Computed values

DFT-HSE06 predicts that gallium sesquisulfide (space group #160) has a calculated smallest direct gap of 2.88 eV. Experiment gives Ga2S3 (Cc) a band gap of 3.2 eV.
DFT-r2SCAN predicts that Y(CO3)(OH) (space group #19) has a calculated smallest direct gap of 6.05 eV.
r2SCAN+rVV10 predicts that C9H9Br3 (space group #2) has a calculated smallest direct gap of 3.52 eV.
DFT-r2SCAN gives wadeite-type Rb2ZrSi3O9 a calculated smallest direct gap of 5.77 eV.
DFT-HSE06 predicts that WMoTe3Se (space group P-6m2) has a calculated smallest direct gap of 0.38 eV, a calculated band gap with SOC of 0.05 eV and a calculated minimum direct band gap with spin-orbit coupling of 0.05 eV.
DFT-HSE06 predicts that C11H11N3O6S (space group #9) has a calculated smallest direct gap of 2.84 eV and a calculated band gap with SOC of 2.84 eV.
DFT-HSE06 predicts that MgBeSi2P4 (space group #82) has a calculated smallest direct gap of 1.97 eV and a calculated band gap with SOC of 1.96 eV.
DFT-HSE06 predicts that Cs2CaGeCl6 (space group #225) has a calculated smallest direct gap of 4.71 eV and a calculated band gap with SOC of 4.69 eV.
r2SCAN+rVV10 predicts that Sn2GeF8 (space group #12) has a calculated smallest direct gap of 4.25 eV and a calculated band gap with SOC of 4.13 eV.
DFT-HSE06 predicts that the potassium lead fluoride K5Pb2F13 (space group #12) has a calculated smallest direct gap of 4.96 eV, a calculated band gap with SOC of 4.98 eV and a calculated minimum direct band gap with spin-orbit coupling of 4.99 eV.
DFT-r2SCAN predicts that chromium sesquisulfide (space group #147) has a calculated smallest direct gap of 0.83 eV. In experiments on Cr2S3 (R-3), the band gap is 0.98 eV (powder, UV-Vis absorption).
DFT-HSE06 predicts that ZnIn2F4 (space group P21/m) has a calculated smallest direct gap of 1.49 eV and a calculated band gap with SOC of 1.37 eV.
DFT-HSE06 gives the thallium protactinium selenide Tl2Pa3Se8 (space group #12) a calculated smallest direct gap of 0.39 eV.
DFT-HSE06 gives Hg2P2O7·2H2O (space group #2) a calculated smallest direct gap of 3.85 eV, a calculated band gap with SOC of 3.74 eV and a calculated minimum direct band gap with spin-orbit coupling of 3.82 eV.
DFT-HSE06 predicts that C13H14BClN4O4 (space group #2) has a calculated smallest direct gap of 4.34 eV and a calculated band gap with SOC of 4.32 eV.
DFT-HSE06 gives Rb6H4S (space group #63) a calculated smallest direct gap of 3.41 eV and a calculated band gap with SOC of 3.41 eV.
HSE06+D3 predicts that the cadmium beryllium telluride CdBeTe2 (space group #33) has a calculated smallest direct gap of 2.67 eV, a calculated band gap with SOC of 2.37 eV, a mass per unit volume of 5.88 g/cc and a ΔE vs. competing phases of 19 meV/atom.
DFT-HSE06 predicts that K2YUTe4 (space group P2/m) has a calculated smallest direct gap of 1.31 eV.
r2SCAN+U+rVV10 predicts that the cesium tin vanadium bromide Cs2SnVBr6 (space group #225) has a calculated smallest direct gap of 2.54 eV and a calculated band gap with SOC of 2.44 eV.
DFT-HSE06 predicts that Cs2Ca(TeO3)2 (space group #166) has a calculated smallest direct gap of 5.06 eV, a calculated band gap with SOC of 4.93 eV and a calculated minimum direct band gap with spin-orbit coupling of 5.06 eV.
DFT-HSE06 gives Cs3NaGe4 (space group Cmcm) a calculated smallest direct gap of 1.77 eV and a calculated band gap with SOC of 1.59 eV.
DFT-HSE06 predicts that BaCu2GeSe4 (space group #152) has a calculated smallest direct gap of 1.67 eV and a calculated band gap with SOC of 1.63 eV. As measured, BaCu2GeSe4 (P3121) has a band gap of 1.88 eV (powder).
DFT-HSE06 predicts that SrCaP2 (space group P-62m) has a calculated smallest direct gap of 1.83 eV and a calculated band gap with SOC of 1.12 eV.
DD-RSH-CAM with spin-orbit coupling gives monoclinic gallium(III) oxide (r2SCAN-optimized structure) a calculated smallest direct gap of 5.67 eV. In the lab, it shows a smallest direct gap of 4.76 eV (β, monoclinic).
DFT-HSE06 predicts that garnet-type Mn3Cr2Ge3O12 has a calculated smallest direct gap of 3.65 eV.
DFT-HSE06 gives the barium praseodymium gallium selenide Ba2PrGaSe5 (space group #36) (remark: 4f levels left out) a calculated smallest direct gap of 1.76 eV.
DFT-HSE06 predicts that the nickel vanadium telluride NiVTe (space group #164) has a calculated smallest direct gap of 0.29 eV.
DFT-HSE06 gives BeAl2GeO6 (space group Pnma) (no spin) a calculated smallest direct gap of 6.24 eV and a mass per unit volume of 4.56 g/cc.
DFT-HSE06 gives C15H22O2 (space group P21) a calculated smallest direct gap of 4.30 eV and a calculated band gap with SOC of 4.25 eV.
DFT-HSE06 predicts that BeAl2SnO6 (space group Pnma) has a calculated smallest direct gap of 5.50 eV, a mass per unit volume of 5.01 g/cc and a ΔE vs. competing phases of 6 meV/atom.
DFT-HSE06 gives AgTiF5 (space group C2/c) a calculated smallest direct gap of 3.41 eV and a calculated band gap with SOC of 3.36 eV.
DFT-HSE06 gives α-MnMoO4 (space group C2/m) a calculated smallest direct gap of 3.36 eV.